{"formula": "Al2CS", "sg": "I-42d, No. 122", "case": "absolute temperature 300 K", "xc": "r2SCAN", "wavenumber below which modes carry 50% of the heat in a polycrystal with 100 nm grains [1/cm]": 174, "wavenumber below which modes carry 90% of the heat in a polycrystal with 100 nm grains [1/cm]": 293}
{"formula": "KPt2Se3", "sg": "R-3m, No. 166", "case": "absolute temperature 300 K", "xc": "r2SCAN+rVV10", "cubic anharmonic force as a percentage of the harmonic force at classical thermal displacements": 17, "percentage contribution of four-phonon processes to the scattering of heat-carrying phonons": 10, "Wigner coherence term as a percentage of total κL": 3}
{"formula": "Ti3Mn2Pt", "sg": "P4/mmm, No. 123", "xc": "PBEsol + SOC", "ρ (I ∥ a) at 300 K [μΩ·cm]": 20, "c-axis resistivity at 300 K [μΩ·cm]": 32}
{"formula": "Co impurity on the Ti site at the interface between C54-phase TiSi2(010) and Si(001)", "case": "0.67×10¹⁴ atoms/cm²", "xc": "r2SCAN", "remark": "another sort of site lies lower; an idealized interface; this method failed its lab check", "change in n-type Schottky barrier height (doped − undoped) [eV]": 0.04}
{"formula": "NbRuMo4", "sg": "P3m1, No. 156", "xc": "PBEsol", "elastic modulus C33 [GPa]": 386.0, "elastic modulus C44 [GPa]": 123.0, "direction-averaged ωp [eV]": 4.688, "in-plane Drude plasma frequency [eV]": 4.469, "unscreened plasma frequency along c [eV]": 5.099, "mean ρ0 × λ over crystal directions [10⁻¹⁶ Ω m²]": 10.12}
{"formula": "Ba2Sb2O7", "sg": "Imma", "xc": "r2SCAN", "lowest Γ-point phonon frequency excluding acoustic modes (imaginary reported as negative) [1/cm]": 41.96}
{"formula": "BaFeTeO6", "sg": "P312, No. 149", "xc": "r2SCAN+U", "remark": "Force constants that were fitted to randomly displaced supercells do give a clearly imaginary mode, which these waves may have missed", "max. phonon frequency [1/cm]": 715, "maximum ωLO(Γ) [1/cm]": 714, "average phonon frequency ⟨ω⟩ [1/cm]": 357, "θD (from mean phonon frequency) [K]": 685, "width of the largest phonon bandgap [1/cm]": 17, "zero-point energy [meV/atom]": 66.4}
{"formula": "C10H10O6", "sg": "C2/c, No. 15", "xc": "r2SCAN+rVV10", "distance to the convex hull [meV/atom]": 218, "atomization energy per atom [eV per atom]": 5.00, "D_calc [g/cm^3]": 1.67}
{"formula": "Pt2ZnAl2(10-10) slab", "sg": "P-3m1, No. 164", "case": "top layer a half layer of Zn, then PtAl", "xc": "r2SCAN", "perpendicular relaxation of the outermost zinc atoms away from the slab's central plane [angstrom]": 0.00}
{"formula": "zircon-type LuVO4", "sg": "I41/amd", "case": "O vacancy", "xc": "r2SCAN with HSE06 band edges", "remark": "further charges may be stable", "number of singly occupied orbitals in the +2 charge state": 0.00, "number of singly occupied orbitals in the +1 charge state": 1, "number of singly occupied orbitals in the 0 charge state": 0.00}
{"formula": "Zr3GeO8(001) [I-42m]/BiVO4(010) [C2/c] interface", "xc": "r2SCAN+rVV10", "work of separation per unit area [J/m2]": 2.11, "shortest distance across the interface [angstrom]": 2.21, "interface dipole [eV]": -0.154}
{"formula": "VWRu", "sg": "P4/nmm, No. 129", "xc": "r2SCAN", "CIE L*": 84, "CIELAB red-green coordinate a*": 1, "b* (CIELAB color)": 1, "colour coordinate C* (CIELAB)": 2}
{"formula": "IrCuGe4", "sg": "I4/mcm", "xc": "r2SCAN", "copper electric field gradient (Vzz) [×10²¹ V/m²]": -5.82, "EFG asymmetry (Cu)": 0.00, "size of the Cu NMR quadrupolar coupling CQ [MHz]": 31.0, "Cu NQR frequency ν_NQR (highest line) [MHz]": 15.5, "germanium electric field gradient (Vzz) [×10²¹ V/m²]": 3.71}
{"formula": "non-crystalline ZnGaOx (Zn:Ga = 52:48)", "xc": "r2SCAN+rVV10", "remark": "a learned potential made the glass; this method failed its lab check; its conductivities tend to be low", "Allen–Feldman thermal conductivity κAF at T = 100 K [W/m·K]": 0.475, "Allen–Feldman thermal conductivity κAF at T = 150 K [W/m·K]": 0.606, "Allen–Feldman thermal conductivity κAF at T = 200 K [W/m·K]": 0.690, "Allen–Feldman thermal conductivity κAF at T = 250 K [W/m·K]": 0.747, "Allen–Feldman thermal conductivity κAF at T = 400 K [W/m·K]": 0.836, "Allen–Feldman thermal conductivity κAF at T = 500 K [W/m·K]": 0.863}
{"formula": "CaIr2GaSi", "sg": "P4/nmm, No. 129", "xc": "r2SCAN", "first-neighbor distance r(Ir–Si) [angstrom]": 2.36, "first-neighbor distance r(Ir–Ga) [angstrom]": 2.53, "first-neighbor distance r(Ca–Ir) [angstrom]": 3.11}
{"formula": "C18H12N6NiS4", "sg": "P-1, No. 2", "xc": "r2SCAN+rVV10 shifted to the HSE06 gap", "static index of refraction (electronic only)": 2.01, "high-frequency dielectric constant": 4.04, "refractive index at 589 nm": 2.50, "static electronic birefringence": 0.405, "birefringence at 589 nm": 1.055, "threshold energy for direct absorption of 1 per micrometer [eV]": 2.12}
{"formula": "L12 Pd3Au", "xc": "r2SCAN", "formation energy per atom [eV per atom]": -0.06}
{"formula": "Sc3SnO2", "sg": "P6_3/mmc, No. 194", "xc": "rMS-RPBEl", "mean density of states in a window of roughly ±0.4 eV centred on EF [states/eV per atom]": 0.468}
{"formula": "Rh2PtGe", "sg": "Cmcm", "xc": "r2SCAN", "Rh magnetic moment [μ_B]": 0.35, "Pt magnetic moment [μ_B]": 0.19}
{"formula": "Ca3Ni4Si4N3", "sg": "I4/mmm, No. 139", "xc": "r2SCAN", "unscreened Drude ħω_p [eV]": 2.64, "lowest principal unscreened plasma frequency [eV]": 1.40, "lowest volume plasmon energy Ep [eV]": 15.60, "opaque-surface solar absorptance α_sol [%]": 55, "visible light transmission (VLT) through a 10 nm film [%]": 51, "hyperbolic bandwidth [eV]": 0.00}
{"formula": "TaCoP", "sg": "Pnma, No. 62", "xc": "r2SCAN", "elastic modulus c44 [GPa]": 152, "elastic modulus c55 [GPa]": 139, "elastic modulus c66 [GPa]": 160}
{"formula": "indium gallium zinc oxide (InGaZnO4)", "sg": "P2/m, No. 10", "case": "defect pair of Al incorporated on the Ga sublattice and N incorporated on the O sublattice, modeled as an ordered alloy", "xc": "HSE06", "association energy (Al_Ga⁰ + N_O⁰ -> (Al_Ga-N_O)⁰, energy cost of separating the pair) [eV]": -0.14, "association energy (Al_Ga⁰ + N_O⁻ -> (Al_Ga-N_O)⁻, energy cost of separating the pair) [eV]": -0.26}
{"formula": "Rb4AgAuBi2", "sg": "C2/m, No. 12", "xc": "r2SCAN+rVV10", "bismuth electric field gradient (Vzz) [×10²¹ V/m²]": -29.9, "EFG asymmetry (Bi)": 0.86, "size of the Bi NMR quadrupolar coupling CQ [MHz]": 305, "Bi NQR frequency ν_NQR (highest line) [MHz]": 47.6}
{"formula": "Ba2TiIrO6", "sg": "Fm-3m", "xc": "r2SCAN", "calculated band gap with SOC [eV]": 0.00}
{"formula": "BaCaPd2", "sg": "Amm2, No. 38", "xc": "r2SCAN", "Ba 5p PDOS per atom integrated over occupied states": 6.0, "EF-referenced center of mass of the occupied Ba 5p partial DOS [eV]": -13.40, "Pd 4d PDOS per atom integrated over occupied states": 9.7, "EF-referenced center of mass of the occupied Pd 4d partial DOS [eV]": -2.46}
{"formula": "CuMgMn3O8", "sg": "C2/m, No. 12", "xc": "r2SCAN+U", "size of the Mg NMR quadrupolar coupling CQ [MHz]": 6.97, "Mg NQR frequency ν_NQR (highest line) [MHz]": 2.09}
{"formula": "hemimorphite (Zn4Si2O7(OH)2·H2O)", "xc": "optB86b-vdW", "formation energy per atom [eV per atom]": -1.80, "expt.": "formation enthalpy -3865 kJ/mol for Zn4Si2H4O10 (298.15 K, melt solution calorimetry)"}
{"formula": "Zn4S2SeTe", "sg": "P-4m2", "xc": "PBEsol", "CBM effective mass [m_e]": 0.12}
{"formula": "BaLaAuTe3", "sg": "Cmcm, No. 63", "case": "Co incorporated on the Au sublattice, 1/6 substitution", "xc": "r2SCAN", "unit-cell edge length a [angstrom]": 4.578, "length of lattice vector b [angstrom]": 15.18, "cell parameter along the c axis [angstrom]": 11.87, "⟨d⟩ from the doped site to its 4 NNs [angstrom]": 2.680, "change in average atomic volume [%]": -0.345}
{"formula": "scandium oxysulphide (Sc2O2S)", "sg": "P6_3/mmc, No. 194", "case": "Cl incorporated on the O sublattice, under the most favorable growth conditions for the defect", "xc": "r2SCAN with HSE06 band edges", "remark": "further charges may be stable", "defect formation energy at the valence band maximum (q = +1) [eV]": 0.43}
{"formula": "NiPt3", "sg": "P6_3/mmc, No. 194", "xc": "r2SCAN", "N(EF) with SOC [per eV per atom]": 1.15, "E_coh (SOC) [eV per atom]": 5.01}
{"formula": "kagome-staircase nickel orthovanadate", "xc": "r2SCAN+U", "elastic modulus c44 [GPa]": 64.5, "elastic modulus c55 [GPa]": 75.6, "elastic modulus c66 [GPa]": 68.9}